r²SCAN run on byströmite (magnesium antimonate) finished: calculated minimum vertical gap between the valence and conduction bands = 2.12 eV [experiment: optical gap 4.3 eV (powder, optical)]
r²SCAN run on GaMgY (space group P6̄2m) finished: total magnetic moment per atom = 0.00 Bohr magnetons per atom